DFT results

[r²SCAN] lithium zirconium nitride (P-3m1): cell volume per atom = 10 Å³ per atom
[r²SCAN] TiZr (P6/mmm): ΔHf = 0.0 eV per atom
[PBE+D3(BJ)] In2Sb2S3Te3 (Cm), isolated sheet, 1L: cleavage energy = 0.4 J/m2
[r2SCAN with independent particles and HSE06's gap, where absorption reaches 1 per μm] Tl2HgZnF6 (R-3), gap: HSE06, wavelength: 589, thickness: 500: photon energy at α = 1 × 10⁴ cm⁻¹ = 4.79 eV
[GGA-PBEsol] rocksaline MoMgN2, 16 GPa: a-axis lattice constant = 2.851 Å, unit-cell edge length c = 10.29 Å, density = 6.799 g cm⁻³, mean nearest-neighbour distance = 2.085 Å, smallest first-neighbour distance of magnesium = 2.097 Å, distance from Mg to its farthest first-shell neighbor = 2.097 Å [measured: MoMgN2 (P63/mmc) at ambient pressure: a = 2.911, c = 10.55 Å (powder XRD)]
[GFN1-xTB (tight binding)] cubic boron arsenide (F-43m), (111) in-plane biaxial strain of -0.8%: effective mass of electrons = 0.35 mₑ
[r²SCAN] rock salt yttrium monoselenide: minimum principal-axis plasma energy ħω_p,min = 6.46 eV, solar-weighted absorptance of a planar surface = 28 %
[LDA (VWN)] 1T-titanium diselenide (P-3m1), isolated sheet, N = 5 layers: electronic DOS in a window of about ±0.2 eV centered on the Fermi energy = 0.328 states/eV per atom
[r²SCAN] AuPt4ScGe (P4/mmm): bulk modulus = 196 GPa
[r²SCAN] Na3Mn4Te6 (C2/m): ΔHf = -0.7 eV per atom
[GGA-PBEsol] rock salt magnesium oxide, (111) in-plane biaxial strain of +1%: frequency of the lowest Γ-point optical mode (negative values denote imaginary frequencies) = 376.8 cm-1
[GGA-PBEsol] HfTaC2 (P4/mmm), in the unit cell of TaNbC2: bulk modulus = 364 GPa
[r2SCAN+U+rVV10] InF3 (R-3c): density = 5.11 g cm⁻³ [measured: density = 4.39 g/cm³ (hexagonal, 298 K)]
[r²SCAN] NiHgLi4O4 (R-3m): shear modulus G = 23 GPa, Young's modulus = 63 GPa
[r²SCAN] Al3K4Si3O12Br (P-43n): cell volume per atom = 18 Å³ per atom
[WC] rock salt yttrium nitride (remark: doubtful: the gap is so narrow that the bands may be crossed or inverted): calculated electronic band gap = 0.1 eV [measured: band gap = 1.5 eV]